Calculated properties

Ga2TaTi2C2 in R-3m by r2SCAN meta-GGA => magnetic moment 0.00 μB/atom
WNbS4 in Pm by r2SCAN+rVV10 => magnetic moment 0.00 μB/atom
rock-salt DySb by r2SCAN meta-GGA (remark: 4f moments left out) => magnetic moment 0.00 μB/atom [measured: saturation moment per atom 5 μB (tetragonally distorted rocksalt, field-induced ferromagnetic, single crystal, 1.8 K, magnetisation)]
CoPt3Ni2 in C2/m, (100) surface, 19.4 Å film by DFT (PBEsol) => magnetic moment 0.73 μB/atom
Ga6V2Hf3 in Pmmn by r2SCAN meta-GGA => magnetic moment 0.00 μB/atom
Ru6HfCaB4 in Pmmm by r2SCAN meta-GGA => magnetic moment 0.00 μB/atom
SnCdAg2Se3S in Cm by r2SCAN+rVV10 => magnetic moment 0.00 μB/atom
MoK2Br6 in P4/mnc by r2SCAN+U+rVV10 => magnetic moment 0.00 μB/atom